Calculated properties

According to r²SCAN+rVV10, K2NiP2 (Cmcm) has a density of 2.77 g/cm3, an energy above the lowest-energy combination of other phases of -31 meV/atom and an atomisation energy per atom of 3.35 eV per atom. According to r2SCAN, the (011) NbWO4 surface (P21) (remark: may be polar) has a surface energy σ of 1.52 J/m2. According to MACE-MPA-0 (machine-learned potential), neutral copper at an interstitial site (Cu_i) in Mg2TiSiN4 (Pmn21) (relative to the pure elements, supercell of 32 atoms) has an energy of formation of 2.99 eV. At the r2SCAN level, SrCu(TeO3)2 (C2/c) shows a size of the spin moment per copper atom with spin-orbit interaction included of 0.65 μB. According to r2SCAN, YbRu2P2 (I4/mmm) has an average on-site force constant of Yb of 93 N/m, an average on-site force constant of Ru of 272 N/m and an average on-site force constant of P of 201 N/m. According to r²SCAN+rVV10, CsRbCdCl4 (I4mm) has a calculated minimum direct band gap of 4.26 eV. According to r2SCAN, La3FeC4 (C2/m) has a rigidity modulus of 35.0 GPa, an elastic modulus of 92.8 GPa, a Poisson's ratio of 0.33, a density of 6.25 g/cm3, a hydrostatic bulk modulus of 85.9 GPa and an elastic anisotropy index Aᵁ of 3.4. According to r2SCAN, TaNiRhIr (Pmmm) has a magnetization M of 0.17 μB per atom. According to r2SCAN, Hf4AsP3 (R-3m) has a ΔHf of -1.30 eV per atom. At the r2SCAN level, Ca3Ni2Si4 (C2/m) shows a mean Bader effective charge QB of Ca of 1.41 e, a mean Bader effective charge QB of Ni of -0.97 e and a mean Bader effective charge QB of Si of -0.57 e. According to r2SCAN, the PdGe/Ga2AsSb(001) metal-semiconductor junction has an interface energy of 0.51 J/m2. At the r2SCAN level, Y2NbRu2 (Immm) shows a g(EF) of 0.76 per eV per atom. At the rev-vdW-DF2 level, 1T-palladium diselenide shows a volume of 19.9 Å^3/atom. In the lab, PdSe2 (Pbca) shows a volume of 21.20 Å³/atom (diffraction). At the r²SCAN+rVV10 level, TlSe2Cl6 (C2/c) shows a magnetization of 0.043 T and a DOS spin polarization at EF of -96 %. At the r²SCAN+rVV10 level, TaCl4 (C2/m) (at 300 K) shows a phonon thermal conductivity (κph) of 3.4 W/(m·K), a κ_lat without phonon-isotope scattering of 3.4 W/(m·K), a phonon thermal conductivity for a grain size of 100 nm of 2.6 W/(m·K), a lattice contribution to the thermal diffusivity of 2.1 mm²/s, an isochoric volumetric heat capacity of 1.57 MJ/(m³ K) and a heat-capacity-weighted anharmonic linewidth (% of frequency) of 2.0. According to PBEsol+DMFT, a rhenium dopant on a silicon site (Re_Si) in CaF2-type nickel disilicide (site fraction 1/32) has a largest persistent d-electron local moment in the paramagnet of 0.037 μB and a maximum instantaneous local moment of a d shell of 0.978 μB.